crystal  space group  system  theory  atomic volume [Å^3/atom]  measured
LaNbSi  P4/nmm, #129  -  DFT (r2SCAN)  23.4  -
GaSb<sub>6</sub>Zr<sub>10</sub>  P-31m, #162  -  DFT (r2SCAN)  21.8  -
CSi<sub>3</sub>  P-3m1, #164  +3% [11-20] uniaxial strain  HSE12s  14.8  -
CuPd<sub>2</sub>Sn<sub>4</sub>  R-3m, #166  at 2 GPa  BEEF-vdW  21.6  -
laitakarite (Bi4Se3)  R-3m  +1.2% uniaxial strain along [11-20]  GFN1-xTB (tight binding)  27.5  unstrained Bi4Se3 (R-3m): volume 30.08 Å³/atom (diffraction)
As<sub>8</sub>MoNb<sub>2</sub>Ta  Pm, #6  -  PET-OMat-S (machine-learned potential)  18.2  -
La<sub>7</sub>Tl  Fm-3m, #225  -  DFT (r2SCAN)  34.1  -
S<sub>2</sub>Se<sub>2</sub>SnSr<sub>2</sub>  P2<sub>1</sub>/m, #11  -  r2SCAN+rVV10  27.8  -
Ti5S4Se6  Cm  Cm order with 47% unlike pairs  r2SCAN+D3(BJ)  20.7  -
MgZr2Pd3  P-3m1  -  DFT (r2SCAN)  17.8  -
Ag<sub>4</sub>In<sub>3</sub>Mg<sub>2</sub>  R-3m, #166  -  DFT (r2SCAN)  20.2  -
CaIn<sub>2</sub>Sb<sub>4</sub>Sr<sub>2</sub>  C2/m, #12  -  r2SCAN+rVV10  32.0  -